First-principles data

We ran r2SCAN on cesium gallium oxide (CsGaO2) in I-42d, No. 122 and found that its atomic volume is 18 Å³/atom.
We ran PBEsol on half-Heusler NiSbSc (at 10 GPa) (remark: without LO-TO splitting) and found that its maximum zone-center phonon frequency (no LO-TO splitting) is 282 cm-1.
When ordered Mg0.5Zn0.5Se in P3m1, No. 156 is calculated with MS2, the electron effective mass m* is 0.16 m_0.
When layered LiO2Rh in R-3m, No. 166 is calculated with PBE, the crystallographic density Dx is 6.08 g/cm3, the energy relative to the most stable decomposition products is 9 meV per atom and the cohesive energy per atom is 4.61 eV/atom.
We ran r2SCAN on Nb substituting for W in WMoO6 in P4mm (1 in 4) and found that its a-axis length is 5.318 Å, its unit-cell edge length c is 4.029 Å and its relative variation of the volume per atom is 1.203 %.
We ran PBE on hcp cadmium and found that its atomic volume is 23 Å³/atom. In experiments on it, the volume is 21.59 Å³/atom (diffraction).
We ran DD-r2SCANH with spin-orbit coupling on lutetium tantalum oxide (Lu4Ta2O11) in Cm, No. 8 and found that its calculated E_gap is 6.2 eV.
We ran r2SCAN on LiSnBi in F-43m and found that its net magnetic moment μ is 0.0 μ_B/atom.
We ran r2SCAN+U on samarium manganese oxide (Sm2MnO4) in I4/mmm, No. 139 (remark: 4f moments left out) and found that its largest local moment is 3.93 μ_B, its saturation magnetic polarisation Js is 0.00 T and its energy by which FM order is favored over the best competing order is -49 meV per magnetic atom.
When Ba in Ga32In4N36 is calculated with VASP (PBE+U), the defect level position above Ev is 1.127 eV, the hole capture barrier ΔEb is 0.242 eV, the log₁₀ Cp is -8.28 cm³/s and the Cn,rad is 0.0456 10⁻¹³ cm³/s.
We ran an optimally tuned hybrid (PBE-based, with a spin-orbit correction) on rhombohedral cesium germanium iodide and found that its calculated optimally tuned hybrid-functional separation between the lowest direct gap and the fundamental gap is 0.00 eV.
When AlB2-type tantalum diboride in P6/mmm, No. 191 is calculated with r2SCAN (remark: without LO-TO splitting), the maximum zone-center phonon frequency (no LO-TO splitting) is 805 cm-1.
When sodium mercury oxide (Na2HgO2) in I4/mmm, No. 139 (at 7.5 GPa) is calculated with PBEsol, the calculated E_gap is 1.4 eV.
We ran r2SCAN+rVV10 on rubidium cadmium antimonide (RbCd2Sb2) in P-3m1, No. 164 and found that its crystallographic density Dx is 5.50 g/cm3, its energy relative to the most stable decomposition products is 66 meV per atom, its cohesive energy per atom is 2.10 eV/atom and its DOS at the Fermi level is 0.51 per eV per atom.
When ordered Cd0.5Hg0.5Se in R3m, No. 160 is calculated with PET-OMAD-S (machine-learned potential), the G_VRH is 14.20 GPa, the Young's modulus E in the Hill approximation is 38.97 GPa, the elastic stiffness c11 is 75.31 GPa, the elastic stiffness c12 is 41.54 GPa, the elastic stiffness c13 is 36.07 GPa and the elastic stiffness c33 is 78.42 GPa.
When zinc telluride (+1% [111] uniaxial strain) is calculated with PBEsol, the a-axis length is 6.077 Å, the crystallographic density Dx is 5.712 g/cm3, the average distance from each atom to its closest neighbor is 2.629 Å, the shortest Te–X distance (X in the first shell) is 2.629 Å and the maximum first-shell Te–neighbour separation r_max is 2.638 Å. In the lab, unstrained ZnTe (cubic, F-43m) shows a = 6.104 Å (300 K) and a density of 5.72 g/cm³ (298 K).
When CuAu-ordered In0.5Ga0.5P in P-4m2, No. 115 is calculated with GW (G0W0 from PBEsol), the calculated E_gap is 1.7 eV. Experiment gives In0.5Ga0.5P (phase not stated) a band gap of 1.83 eV (p-type).
When RbAgBr2 in Cmcm is calculated with r2SCAN+rVV10, the atomic volume is 31 Å³/atom.
When mercury cadmium chloride (HgCd2Cl6) in C2/m, No. 12 is calculated with r2SCAN+D4, the formation energy per atom is -1.2 eV/atom.
When AlCrO3 in R-3 is calculated with PBEsol, fully quasi-harmonic, the mean linear thermal expansion coefficient at 300 K (full QHA, PBEsol) is 5.7 10⁻⁶/K.
When As2MoTe2 in P3m1, No. 156 is calculated with r2SCAN, the net magnetic moment μ is 0.0 μ_B/atom.
When barium magnesium arsenide (BaMg2As2) in I4/mmm, No. 139 is calculated with Slack's formula on r2SCAN+rVV10's elastic constants, the lattice thermal conductivity estimated with the Slack equation at 300 K is 4.9 W/mK.
When tin sesquioxide in P21/c, No. 14 is calculated with an independent-particle absorption spectrum (r2SCAN, shifted to HSE06's gap), the birefringence at 589 nm is 0.092, the index of refraction at 589 nm is 2.33 and the calculated blueshift of the optical absorption onset from the electronic band gap is 0.23 eV.
When aluminum tantalate in P2/c, No. 13 is calculated with r2SCAN (remark: without LO-TO splitting), the maximum zone-center phonon frequency (no LO-TO splitting) is 862 cm-1.